First-principles data

formula; space group; experiment; theory; remark; result
tetragonal Ca2Y3Co5C5; P-4; -; r²SCAN; -; "largest atomic magnetic moment 1.46 μB; μ_0M_s 0.00 T; magnitude of the spin polarisation of the Fermi-level density of states 0.00 %; energy gain of the FM state over the most stable alternative spin configuration -56.1 meV per magnetic atom"
Ag2MnGeS4; I-4; -; HSE06; -; "largest atomic magnetic moment 4.32 μB; μ_0M_s 0.00 T; energy gain of the FM state over the most stable alternative spin configuration -3 meV per magnetic atom"
monoclinic Hf2CoCuGe2; P21/m; -; r²SCAN; -; "largest atomic magnetic moment 0.68 μB; μ_0M_s 0.00 T; magnitude of the spin polarisation of the Fermi-level density of states 0.00 %; energy gain of the FM state over the most stable alternative spin configuration -7 meV per magnetic atom"
monoclinic MgMn2Rh2P4; P21/m; -; r2SCAN+rVV10; -; "largest atomic magnetic moment 2.98 μB; μ_0M_s 0.00 T; magnitude of the spin polarisation of the Fermi-level density of states 0.00 %; energy gain of the FM state over the most stable alternative spin configuration -113.7 meV per magnetic atom"
Mg8Fe2O11; P-1; -; r²SCAN; -; "largest atomic magnetic moment 3.89 μB; μ_0M_s 0.00 T; energy gain of the FM state over the most stable alternative spin configuration -2 meV per magnetic atom"
cubic Sc6Pd7Al16; Fm-3m; -; r2SCAN+rVV10; the magnetic order is undecided; "largest atomic magnetic moment 0.28 μB; μ_0M_s 0.08 T; magnitude of the spin polarisation of the Fermi-level density of states 12 %; energy gain of the FM state over the most stable alternative spin configuration 0.0 meV per magnetic atom"
Cu2V3O6; P-1; -; r2SCAN+U; -; "largest atomic magnetic moment 1.46 μB; μ_0M_s 0.00 T; energy gain of the FM state over the most stable alternative spin configuration -11 meV per magnetic atom"
ZrFe6Ge6; P6/mmm; ordered moment 1.96 μB (for Fe, 2 K, powder neutron diffraction); r²SCAN; -; "largest atomic magnetic moment 2.54 μB; μ_0M_s 0.00 T; magnitude of the spin polarisation of the Fermi-level density of states 0.00 %; energy gain of the FM state over the most stable alternative spin configuration -33 meV per magnetic atom"
Rh3B; Cmcm; -; r²SCAN; -; "largest atomic magnetic moment 0.42 μB; μ_0M_s 0.30 T; magnitude of the spin polarisation of the Fermi-level density of states 4 %; energy gain of the FM state over the most stable alternative spin configuration 6 meV per magnetic atom"
cubic Mg3VO4; Pm-3m; -; HSE06; -; "largest atomic magnetic moment 2.19 μB; μ_0M_s 0.00 T; energy gain of the FM state over the most stable alternative spin configuration -108 meV per magnetic atom"
orthorhombic GdThTe6; Amm2; -; r2SCAN+rVV10; -; "largest atomic magnetic moment 7.07 μB; μ_0M_s 0.00 T; magnitude of the spin polarisation of the Fermi-level density of states 0.00 %; energy gain of the FM state over the most stable alternative spin configuration -6 meV per magnetic atom"
tetragonal GaOsO4; I41md; -; r²SCAN; -; "largest atomic magnetic moment 1.19 μB; μ_0M_s 0.00 T; energy gain of the FM state over the most stable alternative spin configuration -162 meV per magnetic atom"
Cr2TcO6; P-31m; -; r2SCANh; the magnetic order is undecided; "largest atomic magnetic moment 2.25 μB; μ_0M_s 0.13 T; energy gain of the FM state over the most stable alternative spin configuration -42 meV per magnetic atom"
monoclinic Sr2CeTaO6; C2/m; -; r2SCAN+U; the magnetic order is undecided; "largest atomic magnetic moment 0.93 μB; μ_0M_s 0.08 T; energy gain of the FM state over the most stable alternative spin configuration 0.0 meV per magnetic atom"
tetragonal GdNbRu2; P4/mmm; -; r²SCAN; -; "largest atomic magnetic moment 7.12 μB; μ_0M_s 1.13 T; magnitude of the spin polarisation of the Fermi-level density of states 31 %; energy gain of the FM state over the most stable alternative spin configuration 14 meV per magnetic atom"
tetragonal GdSeF; P4/nmm; -; r²SCAN; -; "largest atomic magnetic moment 6.93 μB; μ_0M_s 0.00 T; energy gain of the FM state over the most stable alternative spin configuration -1 meV per magnetic atom"
VW2B4; Immm; -; r²SCAN; -; "largest atomic magnetic moment 0.46 μB; μ_0M_s 0.00 T; magnitude of the spin polarisation of the Fermi-level density of states 0.00 %; energy gain of the FM state over the most stable alternative spin configuration -9 meV per magnetic atom"
triclinic Ag2CuSbO4; P1; -; r2SCAN+rVV10; the magnetic order is undecided; "largest atomic magnetic moment 0.82 μB; μ_0M_s 0.07 T; magnitude of the spin polarisation of the Fermi-level density of states 74 %; energy gain of the FM state over the most stable alternative spin configuration -6 meV per magnetic atom"
tetragonal Zr2CrSi2; P4/mbm; -; r²SCAN; -; "largest atomic magnetic moment 2.83 μB; μ_0M_s 0.00 T; magnitude of the spin polarisation of the Fermi-level density of states 0.00 %; energy gain of the FM state over the most stable alternative spin configuration -13 meV per magnetic atom"
CsGdIn7Ga3Te12; I222; -; r2SCAN+rVV10; the magnetic order is undecided; "largest atomic magnetic moment 7.04 μB; μ_0M_s 0.10 T; energy gain of the FM state over the most stable alternative spin configuration -3 meV per magnetic atom"
monoclinic K2Ni2TeO6; C2/m; -; r2SCAN+U; -; "largest atomic magnetic moment 1.70 μB; μ_0M_s 0.00 T; energy gain of the FM state over the most stable alternative spin configuration -4 meV per magnetic atom"
monoclinic BiRuF7; P21; -; r2SCAN+rVV10; the magnetic order is undecided; "largest atomic magnetic moment 1.14 μB; μ_0M_s 0.00 T; energy gain of the FM state over the most stable alternative spin configuration -1 meV per magnetic atom"
orthorhombic Ti9Mo3Al4; Pmm2; -; r²SCAN; -; "largest atomic magnetic moment 1.15 μB; μ_0M_s 0.00 T; magnitude of the spin polarisation of the Fermi-level density of states 0.00 %; energy gain of the FM state over the most stable alternative spin configuration -13 meV per magnetic atom"
Cr6Se2S7; Pca21; -; r2SCAN+rVV10; -; "largest atomic magnetic moment 2.85 μB; μ_0M_s 0.81 T; energy gain of the FM state over the most stable alternative spin configuration 9 meV per magnetic atom"